- W (bcc, Im-3m, 2 atoms per cell, 298 K): cell volume (experimental) 31.71 Å³, or 15.86 Å³ per atom
- MgTe2 (Pa-3, 12 atoms per cell, diffraction): cell volume (experimental) 346.7 Å³, or 28.89 Å³ per atom
- H5C3N3O2 (Pna21, Z = 4, 296 K, diffraction): cell volume (experimental) 500 Å³, or 9.62 Å³ per atom
- KBH8C6N4 (Cmc21, 80 atoms per cell, 150 K, diffraction): cell volume (experimental) 878.1 Å³, or 10.98 Å³ per atom